Computed values

InBF4 (Pmn21) | r2SCAN meta-GGA (remark: has imaginary modes; without LO-TO splitting) | highest optical phonon frequency at Γ 1061 cm⁻¹
rocksalt GaN | r2SCAN meta-GGA (remark: without LO-TO splitting) | highest optical phonon frequency at Γ 251 cm⁻¹; vs observed: GaN (F-43m): highest zone-centre phonon = 552 cm⁻¹